DFT (PBE) predicts that rutile TiO2 (P42/mnm) has an average electronic part of the relative permittivity of 7.924 and a polarization-averaged long-wavelength refractive index of 2.815. When it is measured, the electronic permittivity is 7 (rutile) and the refractive index is 2.58 (rutile, single crystal, at 633 nm).

DFT (PBEsol) gives zinc-blende AlAs an average electronic part of the relative permittivity of 9.597, a polarization-averaged long-wavelength refractive index of 3.098 and an extraordinary minus ordinary refractive index of 0.000. Experiment gives AlAs (F-43m) an electronic permittivity of 8.16 and a refractive index of 2.97 (at 900 nm).

DFT (PBEsol) predicts that CdGeN2 (R-3m) (remark: doubtful) has an average electronic part of the relative permittivity of 10.45 and a polarization-averaged long-wavelength refractive index of 3.232.

DFT (PBEsol) gives AlIn2PAs2 (I-4m2) (remark: doubtful) an average electronic part of the relative permittivity of 12.69, a κl,avg (300 K) of 19.92 W/(m·K), a lattice thermal conductivity perpendicular to the c axis at 300 K of 22.55 W/(m·K), a c-axis lattice thermal conductivity at 300 K of 14.68 W/(m·K), a direction-averaged lattice contribution to the thermal conductivity at 300 K with every element isotopically pure of 19.98 W/(m·K) and a polarization-averaged long-wavelength refractive index of 3.562.

DFT (PBE) predicts that MgNaAs (P4/nmm) (ε_[001] = +0.75%, uniaxial) (remark: doubtful) has an average electronic part of the relative permittivity of 8.611.

DFT (PBEsol) predicts that ordered Cs0.75K0.25Cl (Pm-3m) has an average electronic part of the relative permittivity of 2.465, a polarization-averaged long-wavelength refractive index of 1.570 and an extraordinary minus ordinary refractive index of 0.000.

DFT (PBE) gives zinc-blende BP (F-43m) an average electronic part of the relative permittivity of 9.184, a polarization-averaged long-wavelength refractive index of 3.030 and an extraordinary minus ordinary refractive index of 0.000. In the lab, it shows an electronic permittivity of 7.8 (300 K) and a refractive index of 3.25 (at 589 nm).

DFT (PBEsol) predicts that CdLi2SiO4 (Pmm2) has an average electronic part of the relative permittivity of 4.079 and a polarization-averaged long-wavelength refractive index of 2.020.

DFT (PBEsol) gives Ru4Nb3TaSb4 (P-43m) (remark: doubtful) an average electronic part of the relative permittivity of 21.76 and a polarization-averaged long-wavelength refractive index of 4.665.

DFT (PBEsol) gives B3 BeTe an average electronic part of the relative permittivity of 7.540, a κl,avg (300 K) of 85.63 W/(m·K), a direction-averaged lattice contribution to the thermal conductivity at 300 K with every element isotopically pure of 178.1 W/(m·K), a polarization-averaged long-wavelength refractive index of 2.746 and an extraordinary minus ordinary refractive index of 0.000. As measured, it has an electronic permittivity of 7 (zinc blende, 298 K, infrared reflection) and a refractive index of 2.65 (at 589 nm).

DFT (PBEsol) predicts that TaScO4 (Cmmm) has an average electronic part of the relative permittivity of 5.354 and a polarization-averaged long-wavelength refractive index of 2.314.

DFT (PBEsol) predicts that TiSrO3 (R3m) has an average electronic part of the relative permittivity of 6.238, a polarization-averaged long-wavelength refractive index of 2.498 and an extraordinary minus ordinary refractive index of -0.018. In the lab, TiSrO3 (cubic perovskite, Pm-3m) shows an electronic permittivity of 5.1 (single crystal, ellipsometry). In the lab, TiSrO3 (cubic, Pm-3m) shows a refractive index of 2.409 (at 589 nm, synthetic). In the lab, TiSrO3 (phase not stated) shows a size of the birefringence of 0.001 (single crystal, 99% 18O-substituted, ferroelectric, approximate low-temperature maximum, zero field, rotating analyzer).

DFT (PBE) predicts that CsCl-type RbCl has an average electronic part of the relative permittivity of 2.584, a polarization-averaged long-wavelength refractive index of 1.607 and an extraordinary minus ordinary refractive index of 0.000. In the lab, RbCl (NaCl structure, Fm-3m) shows an electronic permittivity of 2.19 (square of refractive index). In the lab, RbCl (cubic, Fm-3m) shows a refractive index of 1.493 (at 589 nm, 298 K).

RPBE+D3 gives zinc-blende AlP (at p = 3 GPa) an average electronic part of the relative permittivity of 7.931, a polarization-averaged long-wavelength refractive index of 2.816 and an extraordinary minus ordinary refractive index of 0.000. In the lab, AlP (F-43m) at ambient pressure shows an electronic permittivity of 7.54 and a refractive index of 3.03 (near the band-gap wavelength).

DFT-LDA gives In2AlGa3N6 (P31m) (remark: doubtful) an average electronic part of the relative permittivity of 6.368 and a polarization-averaged long-wavelength refractive index of 2.523.

DFT (PBE) gives ScIn2N3 (P-3m1) (remark: doubtful) an average electronic part of the relative permittivity of 9.796 and a polarization-averaged long-wavelength refractive index of 3.130.

DFT (PBEsol) gives Al2GaAs2Sb (I-4m2) (remark: doubtful) an average electronic part of the relative permittivity of 12.48, a κl,avg (300 K) of 26.82 W/(m·K), a lattice thermal conductivity perpendicular to the c axis at 300 K of 30.24 W/(m·K), a c-axis lattice thermal conductivity at 300 K of 19.98 W/(m·K), a direction-averaged lattice contribution to the thermal conductivity at 300 K with every element isotopically pure of 27.20 W/(m·K) and a polarization-averaged long-wavelength refractive index of 3.533.

DFT (PBEsol) predicts that CdInGaTe4 (I-4) (remark: doubtful) has an average electronic part of the relative permittivity of 10.89 and a polarization-averaged long-wavelength refractive index of 3.300.

DFT (PBEsol) gives ordered AlAs0.75Sb0.25 (I-42m) (remark: doubtful) an average electronic part of the relative permittivity of 10.36 and a polarization-averaged long-wavelength refractive index of 3.219.

DFT (PBEsol) predicts that ordered AlAs0.75P0.25 (P-43m) (remark: doubtful) has an average electronic part of the relative permittivity of 9.215 and a polarization-averaged long-wavelength refractive index of 3.036.

DFT-LDA gives RbNa3Br4 (Pm-3m) an average electronic part of the relative permittivity of 2.950, a polarization-averaged long-wavelength refractive index of 1.718 and an extraordinary minus ordinary refractive index of 0.000.

DFT (PBEsol) predicts that HgBeS2 (P-4m2) (remark: doubtful) has an average electronic part of the relative permittivity of 7.741, a κl,avg (300 K) of 4.881 W/(m·K), a lattice thermal conductivity perpendicular to the c axis at 300 K of 6.180 W/(m·K), a c-axis lattice thermal conductivity at 300 K of 2.283 W/(m·K), a direction-averaged lattice contribution to the thermal conductivity at 300 K with every element isotopically pure of 4.917 W/(m·K) and a polarization-averaged long-wavelength refractive index of 2.782.

DFT (PBEsol) predicts that TiSiO4 (P21/c) has an average electronic part of the relative permittivity of 5.932 and a polarization-averaged long-wavelength refractive index of 2.436.

DFT (PBEsol) predicts that zinc-blende Si0.5Ge0.5 (+1.6% biaxial (001) strain at constant perpendicular cell length) (remark: doubtful) has an average electronic part of the relative permittivity of 15.72.